Simulation summary

| Formula | Space group | System | experiment | Theory | Remark | Highest optical phonon frequency at Γ [1/cm] |
|---|---|---|---|---|---|---|
| ordered Cd0.25Hg0.75Te | P-4m2 | - | - | N12 | without LO-TO splitting | 142 |
| CaFePdSi2 | I-4m2 | - | - | PET-OMat-S (machine-learned potential) | without LO-TO splitting | 373 |
| silicon-III | - | pressure: 4.5 GPa | Si (diamond cubic, Fd-3m) at ambient pressure: highest zone-centre phonon 520 cm⁻¹ (single crystal, micro-Raman) | r2SCAN | without LO-TO splitting | 488 |
| Ag3AlB8 | P6/mmm | - | - | PBEsol | without LO-TO splitting | 812 |
| SrPb2Bi | P4/mmm | +1.6% biaxial (110) strain at constant perpendicular cell length | - | vdW-DF-C09 | doubtful: the differences between the cells may be largely numerical noise or rounding; without LO-TO splitting | 126 |
| In6PAs4Sb | P3m1 | - | - | PBEsol | without LO-TO splitting | 298 |
| MnPtPdCu | F-43m | - | - | PET-OMat-S (machine-learned potential) | not the ground state; without LO-TO splitting | 211 |
| CdSnGeAsP | P1 | - | - | r2SCAN | without LO-TO splitting | 325 |